BiO8P2Sb (Pm) by r2SCAN meta-GGA (remark: with a line 95% as strong at 346 cm⁻¹) → position of the strongest Raman peak between 120 and 400 cm⁻¹ 251 1/cm
Au-Cu-Al compound AuCuAl (F-43m) by DFT-LDA → lowest q = 0 optical phonon frequency ν_opt (minus sign if imaginary) 165.9 1/cm
tin oxalate (C2/c) by r2SCAN+rVV10 → theoretical Kane energy at the minimum direct band gap 0.14 eV
ordered InTe0.5Se0.5 (R3m), nanosheet, number of layers: 3 by MACE-MPA-0+D3(BJ) (machine-learned potential) → cleaving energy 0.31 J m⁻²
sodium rhodium arsenide (NaRhAs) (P4/nmm) by r2SCAN+rVV10 → atomic volume 18.6 Å3/atom
Nb2Ru3Ge2 (R3m) by r2SCAN meta-GGA → theoretical smallest direct band-gap energy Eg,dir 0.89 eV
ruthenium diselenide (Pnnm) by HSE06 hybrid DFT → theoretical lowest direct bandgap 1.888 eV
cobalt selenide (Co7Se8) (P-3m1), double counting: fixed, kelvin: 600 by PBEsol+DMFT at 600 K with a fixed double counting → spectral weight on magnetic ions normalised to the total at the poorer edge of the DMFT energy gap, assigned 0 if there is no gap or a broad band sets it 0.0 %
Y4MgS7 (Cm) by r2SCAN meta-GGA → formation energy from the elements -2.26 eV/atom
Ti-Re-Fe-Al compound TiReFeAl (F-43m) by r2SCAN meta-GGA → mass per unit volume 9.41 g/cm3, formation energy ΔEcp relative to the most competing phases 164 meV per atom, cohesive energy 5.36 eV/atom, N(EF) 0.94 per eV per atom
cesium nitride (CsN2) (I4/mmm), using the CsO2 cell parameters by DFT (PBE) → electronic DOS in a window of about ±0.2 eV centered on the Fermi energy 0.596 states/eV per atom, average Fermi velocity 4.014 10⁵ m/s
VO2 (Pna21) by r2SCAN+U → maximum spin polarization of the current over all directions 0.0 %, maximal altermagnetic spin-splitting energy 0.00 eV, avg. altermagnetic splitting ΔE_avg 0.000 eV, energy by which the lowest altermagnetic ordering is favored over its best non-AM competitor -16.0 meV per magnetic atom
Ti-Ag-Cu-Al compound TiAgCuAl (P4mm) by EAM (force field) → lowest q = 0 optical phonon frequency ν_opt (minus sign if imaginary) 106.5 1/cm
copper nickel rhodium sulfide (CuNiRh4S8) (F-43m) by DFT (PBE) → formation energy from the elements -0.46 eV/atom
cesium silver chloride (CsAgCl2) (P4/nmm) by HSE06 hybrid DFT → atomic volume 32.7 Å3/atom [lab value: CsAgCl2 (Cmcm): volume = 29.84 Å³/atom (diffraction)]
fluorite-type NbH2 (Fm-3m), +2.4% uniaxial strain along [001], other dimensions held by PET-OMat-S (machine-learned potential) → lowest q = 0 optical phonon frequency ν_opt (minus sign if imaginary) 1029 1/cm
Hf2MoNbN4 (I-4m2) by DFT (PBEsol) → lowest q = 0 optical phonon frequency ν_opt (minus sign if imaginary) -162.9 1/cm
RbBiSe2 (R-3m) by r2SCAN+rVV10 → atomic volume 31.6 Å3/atom
beryllium zirconium fluoride (BeZrF6) (Fm-3m) by r2SCAN meta-GGA → mass per unit volume 3.36 g/cm3, formation energy ΔEcp relative to the most competing phases 133 meV per atom, cohesive energy 5.55 eV/atom
copper tin phosphide (Cu4SnP10) (R3m) by r2SCAN meta-GGA → theoretical electronic band gap 0.59 eV
potassium thallium mercury iodide (KTl2HgI5) (Cmc21) by r2SCAN+rVV10 → atomic volume 42.0 Å3/atom
H3Li3N2 (Pm) by r2SCAN+rVV10 → mass per unit volume 1.35 g/cm3, formation energy ΔEcp relative to the most competing phases 22 meV per atom, cohesive energy 3.26 eV/atom
ordered PtS0.5Se1.5 (Cm), nanosheet, layer count 1 by rev-vdW-DF2 → cleaving energy 0.39 J m⁻²
cesium molybdenum oxide (CsMo3O8) (P-3m1) by r2SCAN+U → formation energy from the elements -2.08 eV/atom
Ca4UO5 (I4/m) by r2SCAN+U → atomic volume 14.3 Å3/atom
strontium monosilicide (Pnma) by r2SCAN meta-GGA → mass per unit volume 3.48 g/cm3, formation energy ΔEcp relative to the most competing phases 9 meV per atom, cohesive energy 3.77 eV/atom, N(EF) 0.21 per eV per atom [lab value: SrSi (CrB type (CaSi isotype), Cmcm): density = 3.47 g/cm³ (single crystal, X-ray density)]
manganese technetium oxide (MnTcO3) (Pnma) by r2SCAN+U → mass per unit volume 6.21 g/cm3, formation energy ΔEcp relative to the most competing phases 0 meV per atom
germanium(IV) oxide (Cc) by MACE-MPA-0 (machine-learned potential) → formation energy from the elements -1.79 eV/atom [lab value: GeO2 (quartz type, P3121): formation enthalpy = -131.7 kcal/mol]
C5Cl8N4 (P-4) by DD-r2SCANH → smallest vertical gap relative to the band gap Eg, both from DD-r2SCANH 0.00 eV
magnesium chromium oxide (MgCrO2) (C2/m) by r2SCAN+U → net magnetization 0.00 μB per atom
Sb2S2BrCl (Pmc21) by derived from a calculation of effective masses (r2SCAN on HSE06+D3's structure, without spin-orbit coupling) → limited electron density-of-states effective mass (r2SCAN) 1.79 m0
titanium ruthenium oxide (TiRuO3) (R3c) by DFT (PBE) → conduction-band effective mass 1.33 m0